DFT results

MoVN2 (P-6m2) by optB86b-vdW → D(E) averaged from about 0.2 eV below to about 0.2 eV above E_F 0.415 states/eV per atom, Fermi velocity averaged over the Fermi surface 3.589 10⁵ m/s
NaCaRh4As4 (P4/mmm) by DFT (r2SCAN) → mass density 6.83 g/cc, energy above the convex hull of competing phases 25 meV per atom, E_coh 4.36 eV/atom, density of states at the Fermi level 0.45 per eV per atom
LiRhSi2O6 (C2/c) by DFT (r2SCAN) → volume per atom 10.4 Å³/atom
TiC-gated stack of 2.1-nm-thick HfO2 on 0.5-nm-thick SiO2 with 4 N at the second atomic plane and with 3 of the O-plane sites and 4 of the contact-plane sites left empty by our DFT code (r2SCAN) → threshold gate voltage -0.263 V, log₁₀ of the gate current density J_g -1.61 A/cm², effective work function 3.94 eV
BaCO3 (R3m) by DFT-PBE → calculated minimum direct band gap 4.534 eV
NaMnP (P4/nmm) by DFT (r2SCAN) → mass density 3.22 g/cc, E_coh 3.28 eV/atom; vs measured: density = 3.13 g/cm³ (Cu2Sb type, measured density)
orthorhombic stannous chloride (Pnma) by DFT (r2SCAN) → mass density 3.77 g/cc, energy above the convex hull of competing phases -206 meV per atom, E_coh 3.09 eV/atom; vs measured: density = 3.95 g/cm³ (orthorhombic, 298 K), cohesive energy = 207.9 kcal/mol (atomization energy from thermochemical data)
LaIrI (P-3m1) by r2SCAN+rVV10 → energy of exfoliation 13.6 meV/Å^2
Ti3W3Al2 (R32) by DFT-PBEsol (remark: doubtful) → bulk resistivity at room temperature 165.5 uOhm cm
monteponite (cadmium oxide), (111)-plane biaxial strain: +0.75% by PBE+D3(BJ) → total energy per atom referenced to zero strain 0.907 meV per atom, direction-averaged in-plane stress σ_ip (positive for tension) 1.401 GPa
Mn2TeO6 (P312) by r2SCAN+U → volume per atom 11.2 Å³/atom
Rb2BeSiO4 (F-43m) by hybrid DFT (HSE06) → calculated band gap 6.46 eV
rutile-type iridium oxide by DFT-PBE → D(E) averaged from about 0.2 eV below to about 0.2 eV above E_F 0.500 states/eV per atom
Ca4LaRu (C2/c) by DFT (r2SCAN) → volume per atom 37.1 Å³/atom
InGa2PAs2 (P3m1) by DFT-PBEsol → calculated band gap 0.00 eV
ZrAl5C6 (C2/m), +1.5% shear strain between [010] and [001] by DFT (r2SCAN) → calculated band gap 0.00 eV
ScAlN2 (Pmmn) by DFT (LDA) (remark: doubtful) → ε_s 41.3
boron nitride (P-6m2), two-dimensional (2D) nanosheet, 2L by rSCAN → calculated band gap 5.01 eV; vs measured: BN (P-6m2): optical gap = 5.83 eV (film, 1 layer, UV-vis absorption)
YPuO4 (P4/mmm) by DFT (r2SCAN) (remark: the magnetic order is undecided) → net magnetic moment μ 0.50 μ_B/atom
Ba4SeS3 (Pm-3m) by DFT-PBEsol → ε_s 15.0
CuCoMnF6 (P4_2nm) by r2SCAN+U → mass density 4.51 g/cc, energy above the convex hull of competing phases 19 meV per atom
hexagonal InGaO3 (P63/mmc) by r2SCAN+rVV10 → hole effective mass in the heaviest direction 4.08 mₑ, separation ΔE between the top valence band and the next lower band at the hole band edge 0.30 eV, smallest splitting between the lowest and next conduction bands near the conduction band minimum 1.93 eV, minimum VB1–VB2 splitting over states near the VBM 0.02 eV
Ba in 30 nm of Ga23In13N36 by VASP (PBE+U) → trap energy measured from the top of the valence band 0.9486 eV, capture barrier for electrons 0.202 eV, base-10 logarithm of the SRH lifetime τ_SRH -7.54 s
ScVO4 (Cmcm) by r2SCAN+U → E_f -3.05 eV/atom